With PET-MAD, harmonic, on a structure that the potential relaxed and DFT didn't, we obtain for Ag2PtZrO5 (#62) an upper edge divided by lower edge of the lowest-frequency gap in the phonon spectrum computed with a machine-learning force field (1 without a gap) of 1.07, a vibrational zero-point energy calculated with a machine learning force field of 57.9 meV/atom and a vibrational entropy at 298 K from a machine-learning potential of 218.7 J/(mol K).
With PET-MAD, harmonic, on a structure that the potential relaxed and DFT didn't, we obtain for LaYSiS5 (#14) an upper edge divided by lower edge of the lowest-frequency gap in the phonon spectrum computed with a machine-learning force field (1 without a gap) of 1.04, a vibrational zero-point energy calculated with a machine learning force field of 41.7 meV/atom and a vibrational entropy at 298 K from a machine-learning potential of 232.8 J/(mol K).
Calculations on LaSc2NbS6 (#63) with PET-MAD, harmonic, on a structure that the potential relaxed and DFT didn't yield an upper edge divided by lower edge of the lowest-frequency gap in the phonon spectrum computed with a machine-learning force field (1 without a gap) of 1, a vibrational zero-point energy calculated with a machine learning force field of 41.7 meV/atom and a vibrational entropy at 298 K from a machine-learning potential of 270 J/(mol K).
Calculations on Zr5Te4 (#87) with a learned potential, harmonic, on a structure that the potential relaxed and DFT didn't yield an upper edge divided by lower edge of the lowest-frequency gap in the phonon spectrum computed with a machine-learning force field (1 without a gap) of 1, a vibrational zero-point energy calculated with a machine learning force field of 27.3 meV/atom and a vibrational entropy at 298 K from a machine-learning potential of 323.1 J/(mol K). In experiments on it, the standard entropy is 330 J/(mol K) (298.15 K, adiabatic calorimetry).
With a learned potential, harmonic, on a structure that the potential relaxed and DFT didn't, we obtain for Ca3Ag6Sn5 (#71) (element: Ca) an upper edge divided by lower edge of the lowest-frequency gap in the phonon spectrum computed with a machine-learning force field (1 without a gap) of 1, a vibrational zero-point energy calculated with a machine learning force field of 20.6 meV/atom, a vibrational entropy at 298 K from a machine-learning potential of 609 J/(mol K), a Ca-projected average phonon frequency ⟨ω⟩ (ML potential) of 145 1/cm and an rms displacement of Ca along one axis at 298 K from a machine-learned potential of 0.113 Å.
With PET-MAD, harmonic, on a structure that the potential relaxed and DFT didn't, we obtain for AlHTe (P21/c) an upper edge divided by lower edge of the lowest-frequency gap in the phonon spectrum computed with a machine-learning force field (1 without a gap) of 1.44, a vibrational zero-point energy calculated with a machine learning force field of 88.2 meV/atom and a vibrational entropy at 298 K from a machine-learning potential of 72.9 J/(mol K).
With PET-MAD, harmonic, on a structure that the potential relaxed and DFT didn't, we obtain for Ta4N (#12) an upper edge divided by lower edge of the lowest-frequency gap in the phonon spectrum computed with a machine-learning force field (1 without a gap) of 1.78, a vibrational zero-point energy calculated with a machine learning force field of 40.4 meV/atom and a vibrational entropy at 298 K from a machine-learning potential of 155.5 J/(mol K).
With a learned potential, harmonic, on a structure that the potential relaxed and DFT didn't, we obtain for ZnB2Se4 (#82) an upper edge divided by lower edge of the lowest-frequency gap in the phonon spectrum computed with a machine-learning force field (1 without a gap) of 1.9, a vibrational zero-point energy calculated with a machine learning force field of 54.0 meV/atom and a vibrational entropy at 298 K from a machine-learning potential of 177.8 J/(mol K).